Q: What does DFT-r2SCAN give for the (100) surface of Ru2Si [C2/m] (ending in Ru over Si)?
A: The outer atoms move out from slab middle (Ru) is -0.20 Å.

Task: estimate the r2SCAN+rVV10 shifted to the HSE06 gap result for C9H12N2O3 [P-1].
Answer: refractive index at 589 nm (at 34° from c) 1.57, refractive index at 589 nm (at 48° from b) 1.81 and refractive index at 589 nm (at 44° from b) 1.85

Task: estimate the PBEsol+SOC result for intermetallic NiCo₂Cd₃ [P4/mmm] (keeping the NiCo₂Al₃ lattice).
Answer: net magnetic moment 0.07 μB per atom

Q: What does r2SCAN shifted to the HSE06 gap give for barium bismuth aluminum oxide (Ba₆Bi₂Al₁₂O₂₇) [R3]?
A: The refractive index at long wavelengths is 1.76, the electronic permittivity is 3.10, the refractive index at 589 nm is 1.79, the birefringence at long wavelengths is 0.015, the birefringence at 589 nm is 0.014 and the Abbe number is 38.

Task: estimate the r2SCAN+U result for Ag3Mn4ZrO12 [Im-3].
Answer: permittivity at 633 nm (ε1) 7.8 and permittivity at 633 nm (ε2) 5.9

Task: estimate the DFT-r2SCAN result for intermetallic MgTi₃Pd₁₂ [P4/mmm].
Answer: interband ε2 (0.5 eV) 24, interband ε2 (0.75 eV) 11, interband ε2 (1 eV) 23, interband ε2 (1.25 eV) 36, interband ε2 (1.5 eV) 50 and interband ε2 (2 eV) 44

Q: What does DFT-r2SCAN give for GeSi3 [P-4m2]?
A: The compliances at 0 K (S11 + S12) is 5.78 1/TPa, the compliances at 0 K (S13) is -2.06 1/TPa and the compliances at 0 K (S33) is 7.88 1/TPa.

Task: estimate the DFT-HSE06 result for potassium silver oxide (KAgO₂) [C2/c].
Answer: theoretical band gap 2.94 eV

Q: What does DFT-r2SCAN give for Mg2Cd2Te3S [Cm]?
A: The hole mass (harmonic mean over directions) is 0.391 m_e, the highest zone-centre vibration of the computed cell is 330.5 cm⁻¹ and the energy of mixing from MgCdS2 and MgCdTe2 in the Cm structure is 11.76 meV/atom.

In experiments on Li2S (Fm-3m), the volume is 15.62 Å³/atom (diffraction).
Task: estimate the DFT-r2SCAN result for Li2S [Pnma].
Answer: volume 14.4 Å³ per atom

Q: What does DFT-r2SCAN give for radium magnesium niobium oxide (Ra₃MgNb₂O₉) [P-3m1]?
A: The mean Bader charge (Ra) is 1.62 e, the mean Bader charge (Mg) is 1.77 e, the mean Bader charge (Nb) is 2.79 e and the mean Bader charge (O) is -1.36 e.

Q: What does BLYP give for MgHfZrZn [P4mm]?
A: The density of states within about 0.4 eV of the Fermi level is 0.759 states/eV per atom.

Q: What does r2SCAN shifted to the HSE06 gap give for SrCuSbS₃ [Pbam]?
A: The refractive index at 589 nm (along a) is 2.86, the refractive index at 589 nm (along b) is 2.85 and the refractive index at 589 nm (along c) is 2.84.

Task: estimate the r2SCAN+rVV10 result for Cr3Te4 [C2/m].
Answer: rms displacement along one axis at 298 K (Cr) 0.094 Å and rms displacement along one axis at 298 K (Te) 0.092 Å

Task: estimate the r2SCAN with HSE06 band edges result for substitutional In on the Cd site in wurtz-stannite Li₂CdSiS₄ (defect formation energy minimized over growth conditions).
Answer: formation energy with Fermi level at valence band top (charge +1) -2.04 eV, formation energy with Fermi level at valence band top (charge 0) 0.80 eV and formation energy with Fermi level at valence band top (charge -1) 3.73 eV

Q: What does r2SCAN+rVV10 give for YSeBr [Pmmn]?
A: The field gradient Vzz (Y) is -1.51 ×10²¹ V/m², the field gradient's asymmetry (Y) is 0.50, the field gradient Vzz (Se) is 2.22 ×10²¹ V/m², the field gradient's asymmetry (Se) is 0.39, the field gradient Vzz (Br) is -9.05 ×10²¹ V/m² and the field gradient's asymmetry (Br) is 0.35.

Task: estimate the DFT-HSE06 result for intermetallic WMoNi₂ [P4/mmm] (keeping the WMoRu₂ lattice).
Answer: density of states within about 0.2 eV of the Fermi level 0.619 states/eV per atom and mean Fermi velocity 5.638 10⁵ m/s

Task: estimate the DFT-r2SCAN result for K3YIr2O9 [P63/mmc].
Answer: nearest neighbours (Ir–O) 1.87 Å, nearest neighbours (Y–O) 2.22 Å and nearest neighbours (K–O) 2.88 Å

Task: estimate the DFT-r2SCAN result for Na₂MgGeCl₆ [R3].
Answer: electron mass (in the ab plane) 1.5 m_e and electron mass (along c) 0.70 m_e

Task: estimate the PBEsol0 result for SrCu2Se2 [I4/mmm] (on the lattice of SrCu2S2).
Answer: theoretical band gap 2.02 eV

Q: What does DFT-HSE06 give for lutetium tantalum nitride (LuTaN₂) [P6₃/mmc]?
A: The volume is 11.5 Å³ per atom.

Q: What does DFT-r2SCAN give for Sc₈CAs₃Te₄ [R-3m]?
A: The states at the Fermi level is 0.45 per eV per atom.

Q: What does PBEsol+DMFT at 600 K with a fixed double counting give for W7Cr [Im-3m]?
A: The magnetic ions' share of the states at the poorer edge of the gap by DMFT, taken as 0 if there is no gap or a wide band sets it is 0.00 %.

Task: estimate the vdW-DF-cx result for alpha-Ti₃SiC₂.
Answer: formation energy -0.94 eV per atom

Q: What does DFT-r2SCAN give for Ba₃In₂TeO₉ [Immm]?
A: The bulk modulus is 134 GPa.

Task: estimate the DFT-PBEsol result for intermetallic NbPd₂Al [P4/mmm] (P = 6 GPa) (remark: without LO-TO splitting).
Answer: highest zone-center phonon frequency 334 cm⁻¹

Task: estimate the RS-DDH result for HfPb₂SiO₈ [I-4m2].
Answer: theoretical smallest direct gap 2.647 eV

Q: What does r2SCAN+rVV10 give for barium hafnium sulfide (Ba₄HfS₆) [R-3c]?
A: The vibrational free energy (50 K) is 29 meV/atom, the vibrational free energy (100 K) is 24 meV/atom, the vibrational free energy (200 K) is 3 meV/atom, the vibrational free energy (298 K) is -30 meV/atom, the vibrational free energy (600 K) is -172 meV/atom and the vibrational free energy (1000 K) is -420 meV/atom.

Task: estimate the DFT-r2SCAN result for the (100) surface of NbFeSb [F-43m] (ending in half a plane of Fe over NbSb).
Answer: tensile surface stress averaged over directions 0.9 N/m

Task: estimate the r2SCAN+U result for Cr₂NbV₃(PO₄)₆ [P1].
Answer: other spins edge below the valence band top 0.44 eV and other spins edge above the conduction band bottom 0.00 eV

Task: estimate the DFT-r2SCAN result for intermetallic La₅Y₂In [Fmm2].
Answer: states at the Fermi level per eV per atom of its element (La 5d) 1.28, states at the Fermi level per eV per atom of its element (La 4f) 0.16, states at the Fermi level per eV per atom of its element (Y 4d) 1.25, states at the Fermi level per eV per atom of its element (In 5s) 0.033 and states at the Fermi level per eV per atom of its element (In 5p) 0.63

Task: estimate the DFT-r2SCAN result for intermetallic VRh₆Ga [P4/mmm].
Answer: width of hyperbolic range 0.00 eV and mean interband ε2 from 800 to 2500 nm 68